CsHgCl$_3$ (No. 123); r2SCAN+rVV10; volume 29.6 Å³ per atom [experiment: CsHgCl3 (P21/c): volume 31.11 Å³/atom (diffraction)]